r2SCAN gives KScCl2F2 (space group P4/mmm) an average volume per atom of 22.5 Å³/atom.

PBE+D3(BJ) predicts that carbon (space group Fd-3m) (at p = 12 GPa) has an average volume per atom of 5.5 Å³/atom. Experimentally, C (Fd-3m) at ambient pressure has a volume of 5.67 Å³/atom (323 K, diffraction).

LDA predicts that rhombohedral Bi (space group R-3m) (at 4 GPa) has an average volume per atom of 31.3 Å³/atom. Measurements on Bi (R-3m) at ambient pressure find a volume of 34.99 Å³/atom (4 K, diffraction).

HSE06 predicts that KBaBi (space group P-62m) has an average volume per atom of 45.4 Å³/atom.